DFT results

PtFeSbO6 (space group P-31c, No. 163)
functional: hybrid DFT (HSE06)
maximum absolute local magnetic moment on Fe (atomic-sphere integration): 4.12 Bohr magnetons

ordered AlSb0.25As0.75 (space group P-43m, No. 215), arsenic monovacancy
functional: r²SCAN+rVV10 with HSE06 band edges
ZPL position for hole capture by a center of charge 0: 0.78 eV
lattice relaxation energy for hole capture by the 0 charge state: 0.76 eV
average phonon energy for hole capture in charge state 0: 11 meV
HR factor S, lower limit (h⁺ capture, charge state 0): 68.5
classical hole capture barrier (q = 0): 0.00 eV

Sn2Au3PdLa2 (space group P3m1, No. 156)
functional: DFT (r2SCAN)
average interband ε₂ between 800 and 2500 nm: 29

SnCdCs2Cl6 (space group Fm-3m, No. 225)
functional: r²SCAN+rVV10
occupation n_5p per Cs atom: 6.0
occupied Cs 5p band center relative to the valence band maximum: -7.78 eV
occupation n_4d per Cd atom: 10
occupied Cd 4d band center relative to the valence band maximum: -8.18 eV
occupation n_5s per Sn atom: 1.9
occupied Sn 5s band center relative to the valence band maximum: -4.78 eV

C6H4O4N2·H2O (space group P-1)
functional: hybrid DFT (HSE06)
calculated bandgap: 3.9 eV

IrNaSe2 (space group P-3m1, No. 164), temperature: 300
functional: self-consistent phonons (a learned potential corrected by r²SCAN+rVV10, on DFT's structure as the potential relaxed it when warm)
static ω_min in the supercell (SCPH, r2SCAN-corrected ML potential, T = 300 K): 33 cm^-1
static-limit frequency of the lowest-lying mode that doubles the unit cell, from SCPH at 300 K with a machine-learned potential corrected to the r2SCAN level: 33 cm^-1
static frequency of the lowest Γ-point optical phonon at 300 K from SCPH with an r2SCAN-corrected potential: 125 cm^-1
lowest optical ω_static(Γ), if polar (SCPH, 300 K, r2SCAN-corrected MLP): 125 cm^-1
lattice anharmonicity σ at 300 K calculated by SCPH with an r2SCAN+rVV10-corrected machine-learning force field: 0.16
mean atomic volume at 300 K by SCPH with an r²SCAN-corrected machine-learned force field: 20.46 Å^3/atom

pyrochlore erbium titanate
functional: DFT (r2SCAN)
high-frequency dielectric constant: 5.40
refractive index n: 2.32
linear birefringence: 0.000
reflectance R (hν < Eg): 0.159
electronic polarizability αe: 17.9 Å³ per formula unit

SrGeSe2 (space group Pmc21, No. 26)
functional: hybrid DFT (HSE06)
calculated bandgap: 1.2 eV

ordered PbSe0.5S0.5 (space group R-3m, No. 166), temperature: 900, bands: hse06, carriers: holes, doping: 19
functional: strained cells' stresses (r²SCAN+rVV10)
P-wave modulus M as provided to AMSET: 99 GPa

trirutile-type nickel antimonate
functional: r²SCAN+U
calculated bandgap: 1.9 eV
experimental value: NiSb2O6 (tetragonal trirutile, P42/mnm): band gap 3.2 eV (powder, nanostructure, UV-vis absorption)

CuAgO2 (space group C2/m, No. 12), oxygen monovacancy
functional: hybrid DFT (HSE06)
transition level ε(-1/0) measured from the VBM: 0.36 eV
transition level ε(-1/0) measured down from the CBM: 0.53 eV

MgAs2O6 (space group P-31m, No. 162), holes in the valence band
functional: r²SCAN with spin–orbit coupling
peak relaxation-time-normalized power factor at 300 K: 32 ×10¹⁰ W/(m K² s)
peak relaxation-time-normalized power factor at 600 K: 43 ×10¹⁰ W/(m K² s)
peak relaxation-time-normalized power factor at 900 K: 47 ×10¹⁰ W/(m K² s)

PdNa2H6 (space group Fm-3m, No. 225)
functional: hybrid DFT (HSE06)
calculated smallest direct gap: 4.672 eV

Sr3PdAl3Ge2 (space group P-62m)
functional: hybrid DFT (HSE06)
remark: doubtful: it includes the strain energy of another functional's geometry
formation energy: -0.6 eV per atom

Pb2RhHf6 (space group P-62m, No. 189)
functional: vdW-DF-C09
density of electronic states g(E) within roughly 0.2 eV on either side of the Fermi level: 0.843 states/eV per atom

Rb2TeO4 (rubidium tellurate) (space group I-42m, No. 121)
functional: r²SCAN+D3(BJ)-ATM
lowest optical phonon frequency at Γ (imaginary shown as negative): 40.71 cm^-1
mean clamped-ion dielectric constant: 2.029
isotropically averaged refractive index n(λ → ∞): 1.425
optical birefringence (extraordinary minus ordinary): -0.009

Au2Mg3 (space group P-3m1, No. 164)
functional: DFT (r2SCAN)
occupation n_5d per Au atom: 9.8
occupied Au 5d band centre relative to EF: -5.04 eV

ordered Al0.5In0.5B2 (space group Pmmm, No. 47), 1 + 1 superlattice
functional: OFR2
atomic volume: 10 Å^3/atom

CaF2, Al migration by the interstitial mechanism, fluorite-type, charge +3
functional: RPA+ on HSE06's orbitals
remark: 2 of the search's elastic bands or relaxations gave no result, which could hide a lower path; r2SCAN's value in the smaller cell, where this and the later corrections are taken, differs from the larger cell's by 0.24 eV; this method missed its lab check
energy barrier for migration in three dimensions: 2.02 eV

IrYSb (space group P-62m, No. 189)
functional: DFT (r2SCAN)
elastic constant C11: 214 GPa
elastic constant C12: 99.8 GPa
elastic constant C13: 95.4 GPa
elastic constant C33: 173 GPa
elastic constant C44: 67.7 GPa

Y3Si5 on GaAs(110)
functional: r²SCAN with HSE06 band edges
remark: this method failed a lab check: a barrier's change between two contacts on one III–V crystal; this method failed a lab check: a barrier's change between two nitrides or other such compounds on Si or Ge
Ec − EF at the interface: 0.51 eV
EF − Ev at the interface: 0.72 eV

In2MnSc3 (space group P4/mmm, No. 123)
functional: HISS
density of electronic states g(E) within roughly 0.2 eV on either side of the Fermi level: 0.450 states/eV per atom
spin polarization near EF: -25.26 %
highest spin magnetic moment among all atomic sites: 4.560 Bohr magnetons

C2H6CuISe (space group P21/c, No. 14)
functional: r²SCAN+rVV10
E_hull: 60 meV per atom
E_coh per atom: 3.59 eV per atom
density: 3.43 g/cc
energy of formation including the spin-orbit interaction: -0.159 eV per atom

HgCdTe2 (space group Pmn21)
functional: r²SCAN with spin–orbit coupling
remark: The undoped crystal's own electrons and holes change the coefficient by 10 μV/K or more up to 10¹⁸ per cm³ at 300 K, up to 10¹⁹ at 600 K and up to 10²⁰ at 900 K, and the second set's often at heavier doping and lower temperature too. Those values, of which some even have their sign reversed, hang on the gap, and on giving electrons and holes the same relaxation time. r2SCAN usually makes a gap too narrow. HSE06 gives these bands a gap of 0.45 eV
intrinsic Seebeck coefficient at 300 K with DOS scattering: -164 uV/K
intrinsic Seebeck coefficient at 600 K with DOS scattering: -81 uV/K
intrinsic Seebeck coefficient at 900 K with DOS scattering: -61 uV/K

TlRbO2 (space group R-3m, No. 166)
functional: r²SCAN with spin–orbit coupling
remark: The undoped crystal's own electrons and holes change the coefficient by 10 μV/K or more up to 10¹⁸ per cm³ at 900 K, and the second set's often at heavier doping and lower temperature too. Those values hang on the gap, and on giving electrons and holes the same relaxation time. r2SCAN usually makes a gap too narrow. HSE06 gives these bands a gap of 2.02 eV
Seebeck coefficient along a at zero doping and T = 900 K: -543 uV/K
thermoelectric power of the undoped crystal parallel to the c axis at 900 K: -590 uV/K

Zn2TaN3 (space group Cmc21), electrons
functional: r²SCAN with spin–orbit coupling
peak τ-scaled power factor σS²/τ at 300 K under the constraint abs(S) ≥ 100 μV K⁻¹: 4.2 ×10¹⁰ W/(m K² s)
peak τ-scaled power factor σS²/τ at 600 K under the constraint abs(S) ≥ 100 μV K⁻¹: 17 ×10¹⁰ W/(m K² s)

CoCsS2 (space group C2/m, No. 12)
functional: r²SCAN+rVV10
formation energy: -0.9 eV per atom

Pt2SrBa2 (space group P4/mbm, No. 127)
functional: DFT (r2SCAN)
average QTAIM atomic volume of Ba: 28.0 Å³
average QTAIM atomic volume of Sr: 28.5 Å³
average QTAIM atomic volume of Pt: 37.6 Å³

RuVAs(1 1 1) (space group F-43m, No. 216), terminated by As over Ru, from the bulk band edges
functional: DFT (r2SCAN)
surface EA: 4.8 eV

Ti6Sr2O11N2 (space group Cm, No. 8), holes in the valence band
functional: r²SCAN with spin–orbit coupling
remark: The holes are so heavy that they may hop rather than move in bands, which the calculation assumes
peak relaxation-time-normalized power factor at 300 K: 4.6 ×10¹⁰ W/(m K² s)
peak relaxation-time-normalized power factor at 600 K: 5.7 ×10¹⁰ W/(m K² s)
peak relaxation-time-normalized power factor at 900 K: 7.3 ×10¹⁰ W/(m K² s)

tetragonal NbTe4(110)/rhombohedral Ni3C(10-14)
functional: r²SCAN+rVV10
work of separation: 2.42 J m-2
minimum distance across the interface d_min: 2.56 Å
contact potential difference V_CPD: -0.398 eV

IrY6Br10 (space group P-1, No. 2), Mössbauer hyperfine parameters of 193Ir
functional: r²SCAN+rVV10
chemical isomer shift of Ir relative to iridium metal: 3.52 mm/s